Computed values

crystal; space group; case; method; calculated band gap [eV]; measured
PbSe3; Pnma; -; HSE; 0.3; -
RbCuTe; P4/nmm; -; HSE; 1.6; -
C13H12O2S2; P2_1; -; HSE; 3.6; -
alpha-Si3N4; -; -; GW (G0W0 from r2SCAN); 7.0; optical gap = 5.6 eV (powder, diffuse reflectance edge)
KCe(CO3)(PO4); P2_1; -; HSE; 2.8; -
ScSb3Se4TeS; Pm; at 3 GPa; HSE06+D3; 0.5; -
Ba3BiN; P6_3/mmc; -; HSE; 1.4; -
ordered NaI0.2Cl0.8; I4/m; -; HSE; 5.7; -